Computed values

B2 MnRh / DFT-r2SCAN / cell volume per atom: 14.0 Å^3/atom [experimental value: volume 14.10 Å³/atom (diffraction)]
KBe4(BO3)3 in P2/c, monoclinic / DFT-r2SCAN / cell volume per atom: 9.1 Å^3/atom [experimental value: volume 9.20 Å³/atom (293 K, diffraction)]
SrYMg4Ir2 in Amm2 / DFT-HSE06 / cell volume per atom: 22.6 Å^3/atom
K2BaCd2Te4 in C2/m, monoclinic / DFT-r2SCAN / cell volume per atom: 39.6 Å^3/atom